First-principles data

compound & symmetry & system & method & remark & result & lab value \\
\hline
Na$_{4}$ICl$_{3}$ & Pm-3m, cubic & - & HSE06@PBE & - & calculated E$_{g}$ 5.6 eV & - \\
BN & P-6m2, hexagonal & -1.5% biaxial strain in the (0001) plane & non-SCC DFTB+LJ (tight binding) & doubtful & reciprocal of the direction-averaged inverse hole effective mass 0.910 mₑ & - \\
IrPdSi$_{2}$ & P4/mmm, tetragonal & - & DFT (PBEsol) & - & K$_{0}$ 214 GPa & - \\
LiPt$_{2}$Al & I4/mmm, tetragonal & - & PBEsol, harmonic & - & lowest non-acoustic phonon frequency at Γ using the PBEsol functional (negative values denote imaginary modes) 115 cm^-1; PBEsol wavenumber of the highest mode at q = 0 with no LO-TO correction 462 cm^-1; lowest phonon frequency at cell-doubling q-points (PBEsol, negative if imaginary) 72 cm^-1; most negative imaginary-mode wavenumber calculated with the PBEsol functional (0 if none) 0 cm^-1; PBEsol highest phonon frequency ω$_{max}$ 480 cm^-1; ⟨ω$_{ph}$⟩ from PBEsol 243 cm^-1 & - \\
La$_{4}$O$_{4}$Te$_{3}$I$_{4}$ & P2, monoclinic & - & hybrid DFT (HSE06) & - & calculated E$_{g}$ 2.0 eV & - \\
La$_{2}$ZnO$_{4}$ & I4/mmm, tetragonal & - & DFT (r2SCAN) & - & vertical energy spacing from the valence band edge to the next band below 1.29 eV; minimum CB to CB+1 separation ΔE$_{min}$ around the CBM 2.88 eV; minimum VB1–VB2 splitting over states near the VBM 1.20 eV & - \\
B2 AuZn & - & - & DFT (PBE) & - & volume 16 Å3/atom & volume = 16.23 Å³/atom (diffraction) \\
AgI & Pc & - & r2SCAN+D4 & - & electron density-of-states effective mass 0.25 mₑ; minimum CB to CB+1 separation ΔE$_{min}$ around the CBM 1.17 eV; effective electron mass m$_{n}$* in the direction of lowest mass 0.22 mₑ; heaviest principal electron mass 0.29 mₑ; CB to CB+1 separation ΔE at the CBM k-point 1.31 eV; valence-band DOS effective mass 1.41 mₑ & AgI (phase not stated): electron mass = 0.53 m_e (weighted average over directions) \\
LaCO & C2/m & compare: mixture & LDA against the same mixture & - & LDA energy relative to the mixture of competing phases 127 meV atom⁻¹ & - \\
rock-salt MgO & - & +3% biaxial strain in the (111) plane, other dimensions held & GW (G₀W₀@PBE) & - & calculated lowest direct bandgap 6.347 eV & unstrained MgO (magnesia, Fm-3m): band gap = 7.8 eV \\
CsI & Fm-3m & - & DFT-LDA & - & calculated lowest direct bandgap 3.821 eV & CsI (Pm-3m): band gap = 6.4 eV \\
C & Fd-3m, cubic & - & rev-vdW-DF2 & - & K$_{0}$ 434 GPa & bulk modulus = 443 GPa (diamond) \\